{"formula": "K₂Mg(SO₄)₂·2H₂O", "sg": "No. 2", "xc": "HSE06 hybrid DFT", "calculated band gap [eV]": 7.35}
{"formula": "BaTi₂AlO₆", "sg": "No. 8", "case": "uniaxial strain ∥ [001]: +2%, transverse dimensions constant", "xc": "GGA-PBEsol", "calculated band gap [eV]": 0.00}
{"formula": "Co₃Pd₂", "sg": "No. 166", "case": "spins antiparallel between neighbouring (112̄0) planes", "xc": "SOGGA11", "calculated band gap [eV]": 0.00}
{"formula": "MgGeO₃", "sg": "No. 99", "xc": "rev-vdW-DF2", "calculated band gap [eV]": 1.29, "lab value": "MgGeO3 (Pbca): optical gap 5.68 eV (polycrystal, 295 K, diffuse reflectance)"}
{"formula": "MoP₂O₇", "sg": "No. 5", "xc": "HSE06 hybrid DFT", "calculated band gap [eV]": 1.88}
{"formula": "ordered Sn₀.₅Ge₀.₅O", "sg": "No. 7", "case": "ε_biax = +0.5% in the (010) plane", "xc": "HSE06 hybrid DFT", "calculated band gap [eV]": 2.43}
{"formula": "Mg₂Sn₅S₅Se₂", "sg": "No. 160", "case": "ε_biax = -1.6% in the (101̄0) plane", "xc": "r2SCAN meta-GGA", "calculated band gap [eV]": 0.00}
{"formula": "CsAlS₂", "sg": "No. 15", "xc": "r2SCAN meta-GGA", "calculated band gap [eV]": 3.67}
{"formula": "(0001)-oriented Ba₃RuN₃ surface", "sg": "No. 176", "case": "slab thickness = 5.5 Å", "xc": "HISS", "calculated band gap [eV]": 0.00}
{"formula": "BeS", "sg": "No. 9", "xc": "HSE06 hybrid DFT", "calculated band gap [eV]": 3.33, "lab value": "BeS (F-43m): band gap 5.5 eV"}
{"formula": "BaSrO2", "sg": "P-6m2", "case": "-2% uniaxial strain along [11-20]", "xc": "HSE06@PBE", "calculated band gap [eV]": 4.29}
{"formula": "CIN", "sg": "Pmmn", "xc": "HSE06+D3", "calculated band gap [eV]": 5.45}
{"formula": "Hg₅ZnS₂Te₄", "sg": "No. 156", "case": "keeping the Cd₅ZnS₂Te₄ lattice", "xc": "GGA-PBEsol", "calculated band gap [eV]": 0.00}
{"formula": "CuFeSb", "sg": "No. 129", "xc": "rVV10", "calculated band gap [eV]": 0.00}
{"formula": "HfSn₂Se₅Te", "sg": "No. 8", "case": "keeping the HfPt₂Se₅Te lattice", "xc": "HSE06 hybrid DFT", "calculated band gap [eV]": 0.29}
{"formula": "Rb₂ZrBr₆", "sg": "No. 87", "xc": "GW (G0W0 from HSE06)", "calculated band gap [eV]": 5.32}
{"formula": "Sr₂AuN", "sg": "No. 63", "xc": "HSE06 hybrid DFT", "calculated band gap [eV]": 0.00}
{"formula": "Cs₂CaCdP₂", "sg": "No. 115", "xc": "HSE06 hybrid DFT", "calculated band gap [eV]": 1.77}
{"formula": "CaMgSbI", "sg": "No. 166", "xc": "mBEEF", "calculated band gap [eV]": 1.96}
{"formula": "BaGeF₆", "sg": "No. 166", "xc": "r2SCAN meta-GGA", "calculated band gap [eV]": 7.18}
{"formula": "AsOF", "sg": "P21", "xc": "QSGW", "calculated band gap [eV]": 6.86}
{"formula": "Ag₂NiRhF₈", "sg": "No. 10", "xc": "r²SCAN+U", "calculated band gap [eV]": 0.00}
{"formula": "ε-Hf₃N₂", "xc": "GGA-PBEsol", "calculated band gap [eV]": 0.00}
{"formula": "CaBiO₂I", "sg": "No. 63", "xc": "HSE06 hybrid DFT", "calculated band gap [eV]": 3.78}